cubic BaSeS (space group P2_13, #198) by hybrid DFT (HSE06) => calculated band gap 2.99 eV
zinc-blende GaAs (space group F-43m) by HSE06@PBE => calculated band gap 1.26 eV; vs experimental value: band gap 1.4 eV (zincblende)
MgIn2Te4 (space group P-42m) by hybrid DFT (HSE06) => calculated band gap 1.62 eV
trigonal MgZnO2 (space group P3m1, #156), under biaxial strain of +1.5% in the (0001) plane, other dimensions fixed by HSE06@PBE => calculated band gap 3.50 eV; vs experimental value: MgZnO2 (alloy, P63mc): band gap 4.5 eV (film)
Ag2VO2(AsO4) (space group P-1) by G0W0 with spin-orbit coupling => calculated band gap 3.15 eV
orthorhombic MoWO6 (space group Amm2, #38), under biaxial strain of +1.6% in the (001) plane, other dimensions fixed by DFT (PBEsol) (remark: doubtful) => calculated band gap 1.24 eV
monoclinic VO2F (space group Cc, #9) by hybrid DFT (HSE06) => calculated band gap 2.97 eV
monoclinic BiB3O6 (space group C2, #5) by DD-r2SCANH with spin-orbit coupling => calculated band gap 6.14 eV; vs experimental value: band gap 4.55 eV (single crystal)
monoclinic Cs3SnF5 (space group Cm, #8) by hybrid DFT (HSE06) => calculated band gap 5.11 eV
Na2Te (space group Fm-3m), at 4.5 GPa by HSE06@PBE => calculated band gap 3.36 eV
rhombohedral Li3Y2AsP2 (space group R-3m, #166) by hybrid DFT (HSE06) => calculated band gap 0.20 eV
tetragonal SnF4 (space group I4/mmm, #139), +1.6% equibiaxial strain in (001) by r2SCAN+D3(BJ) => calculated band gap 4.02 eV